First-principles data

compound  symmetry  functional  remark  resistivity at 300 K [μΩ cm]  experiment
CdSiSr2  Amm2, #38  GGA-PBEsol  doubtful  99.5  -
PtCoO2  R-3m  r²SCAN  -  3.5  resistivity = 2.1 μΩ cm (delafossite, single crystal, in the basal plane, 295 K, four-probe a.c. transport)
AlZn  R-3m, #166  r²SCAN  -  4.2  -
NbTe3  Cmcm, #63  PBEsol + SOC  -  57.0  -
B3C2Gd2  Cmmm, #65  GGA-PBEsol  -  33.0  -
Hf2N4NbZr  P-6m2, #187  GGA-PBEsol  -  29.1  -
L10 FePd  P4/mmm, #123  GGA-PBEsol  -  2.3  -
Al5Ni4Ta  P4/mmm, #123  GGA-PBEsol  -  13.8  -
BSi2Ti6  P-62m, #189  r²SCAN  -  27.9  -
La3RbSe4  P63/mmc, #194  r²SCAN  -  77.5  -
AuNi2Sn4  R-3m, #166  PBEsol + SOC  -  11.0  -
InN3Y4  P63/mmc, #194  r²SCAN  -  28.9  -